{"formula": "lime (CaO)", "xc": "Boltzmann equation in r2SCAN+rVV10", "relative coherence contribution to the lattice thermal conductivity at room temperature (BTE, r2SCAN) [%]": 0.49, "ratio of maximum to minimum directional lattice thermal conductivity at room temperature from the Boltzmann transport equation with the r2SCAN functional": 1.00, "lowest directional κ_L at room temperature (r2SCAN, phonon BTE) [W/(m K)]": 31.82, "mean fractional phonon linewidth at room temperature from r²SCAN Boltzmann transport calculations [%]": 1.35, "r2SCAN BTE lattice thermal conductivity at room temperature, averaged over x, y and z [W/(m K)]": 31.82, "average κ_lat (r2SCAN+vdW, 300 K, grain size 20 nm) [W/(m K)]": 11.07, "experiment": "thermal conductivity 14 W/(m K) (ceramic, pore-free)"}
{"formula": "sodium monoxide", "sg": "Fm-3m, cubic", "xc": "r2SCAN+U, quasi-harmonic to first order", "mean linear thermal expansivity α (r2SCAN+U, T = 300 K) [×10⁻⁶ K⁻¹]": 26.0, "thermodynamic Grüneisen parameter at room temperature from r2SCAN with a Hubbard U correction": 1.49, "r2SCAN+U thermal pressure coefficient at room temperature [MPa/K]": 3.90}
{"formula": "Hg2SeS", "sg": "I-42d", "xc": "r2SCAN+rVV10", "theoretical density [g/cm³]": 7.81}
{"formula": "SnGeTe3", "sg": "P-31m, trigonal", "case": "temperature: 300 K", "xc": "r2SCAN+rVV10", "remark": "metallic, and in good metals electrons carry most of the heat; the lattice part leaves out scattering by electrons, so may be too high", "lattice thermal conductivity κ_L [W/(m K)]": 1.8, "κ_lat without phonon-isotope scattering [W/(m K)]": 1.8, "κ_lat (grain size 100 nm) [W/(m K)]": 1.3, "phonon thermal diffusivity D_ph [mm²/s]": 1.4, "ρc_v [MJ/(m³ K)]": 1.26, "anharmonic linewidth/frequency (heat-capacity-weighted, %)": 1.7}
{"formula": "Cs2YF5", "sg": "P4/mmm", "xc": "DFT (r2SCAN)", "occupation n_5p per Cs atom": 5.9, "VBM-referenced center of mass of the occupied Cs 5p partial DOS [eV]": -4.71, "occupation n_4d per Y atom": 1.0, "VBM-referenced center of mass of the occupied Y 4d partial DOS [eV]": -1.69, "occupation n_2p per F atom": 5.7, "VBM-referenced center of mass of the occupied F 2p partial DOS [eV]": -0.77}
{"formula": "chalcopyrite cadmium silicon diphosphide", "case": "uniaxial strain ∥ [110]: +3.6%", "xc": "DFT (r2SCAN)", "static dielectric constant ε_0": 12.6}
{"formula": "MgZrCu", "sg": "P-62m, hexagonal", "xc": "DFT (r2SCAN)", "ρλ product along the least favorable axis [×10⁻¹⁶ Ω m²]": 28.6, "degree of spin polarization of the current [%]": -31}
{"formula": "columbite-type calcium metaniobate", "xc": "MACE-MPA-0 (a learned potential that was trained on PBE), at its own relaxed structure and not DFT's", "volume [Å^3/atom]": 13.2, "experiment": "volume 12.41 Å³/atom (diffraction)"}
{"formula": "gallium antimonide (001) covered by CoGa3", "xc": "r2SCAN with HSE06 band edges", "remark": "this method failed its lab check", "n-type SBH [eV]": 0.37, "p-type SBH [eV]": 0.17}
{"formula": "TaMo2", "sg": "P63/mmc", "xc": "MACE-MPA-0 (machine-learned potential)", "volume [Å^3/atom]": 16.7}
{"formula": "AgBS2", "sg": "R3c, rhombohedral", "xc": "hybrid DFT (HSE06)", "calculated bandgap [eV]": 3.03}
{"formula": "CdInAsS", "sg": "R3m, rhombohedral", "xc": "r2SCAN-L", "effective mass of electrons [m_0]": 0.04}
{"formula": "ThCr2Si2-type TlCo2S2", "xc": "r2SCAN with spin–orbit coupling", "μ_orb of Co (spins ∥ c) [μB]": 0.075, "local orbital moment on Co for spin quantisation along the a axis [μB]": 0.087}
{"formula": "Im-3m Cs(110) on Fm-3m PbF2(110)", "xc": "r2SCAN+rVV10 with HSE06 band edges", "remark": "this method failed a lab check: a barrier's change between two metals on one substrate", "n-type SBH [eV]": 0.809, "p-type SBH [eV]": 4.62}
{"formula": "Rb2CoO3", "sg": "Cmce, orthorhombic", "xc": "r2SCAN+U", "electron effective mass along a [m_0]": 8.7}
{"formula": "CrBON", "sg": "Pmc2_1, orthorhombic", "xc": "r2SCAN with spin–orbit coupling", "μ_orb of Cr (spins ∥ c) [μB]": -0.013}
{"formula": "manganese(III) hydrogen diphosphate", "sg": "P2_1/c, monoclinic", "xc": "r2SCAN+U", "EFG tensor eigenvalue V_zz for Mn [×10²¹ V/m²]": -2.95, "manganese electric field gradient (EFG) asymmetry parameter": 0.11, "absolute value of eQV_zz/h at the manganese nucleus [MHz]": 23.5, "highest zero-field quadrupole resonance frequency of the Mn nuclei [MHz]": 7.04, "EFG tensor eigenvalue V_zz for H [×10²¹ V/m²]": 2.42, "hydrogen electric field gradient (EFG) asymmetry parameter": 0.08}
{"formula": "koechlinite (Bi2MoO6)", "xc": "r2SCAN+rVV10", "B_0 [GPa]": 59}
{"formula": "Ba2Bi", "sg": "I4/mmm", "xc": "DFT (r2SCAN)", "a-axis lattice constant [Å]": 5.314, "unit cell dimension c [Å]": 19.26, "theoretical density [g/cm³]": 5.905, "average distance from each atom to its closest neighbor [Å]": 3.627, "minimum atomic pair distance r_min [Å]": 3.586}
{"formula": "Y12Co6Si", "sg": "Im-3, cubic", "xc": "DFT (r2SCAN)", "B_0 [GPa]": 57}
{"formula": "Ra2ScTaO6", "sg": "Fm-3m, cubic", "xc": "DFT (r2SCAN)", "occupation n_3d per Sc atom": 1.2, "VBM-referenced center of mass of the occupied Sc 3d partial DOS [eV]": -2.32, "occupation n_5d per Ta atom": 2.4, "VBM-referenced center of mass of the occupied Ta 5d partial DOS [eV]": -3.09, "occupation n_2p per O atom": 5.1, "VBM-referenced center of mass of the occupied O 2p partial DOS [eV]": -1.71}
{"formula": "MgCoGe", "sg": "P4/nmm, tetragonal", "case": "+0.75% (001) biaxial strain", "xc": "optPBE-vdW", "calculated bandgap [eV]": 0.00}
{"formula": "La4Ag3Sn", "sg": "I4/mmm, tetragonal", "xc": "DFT (r2SCAN)", "reflectance trough wavelength [nm]": 490, "reflectance at the dip [%]": 43}
{"formula": "KFeRhCl6", "sg": "P312, trigonal", "xc": "r2SCAN+U+rVV10", "volume [Å^3/atom]": 25.7}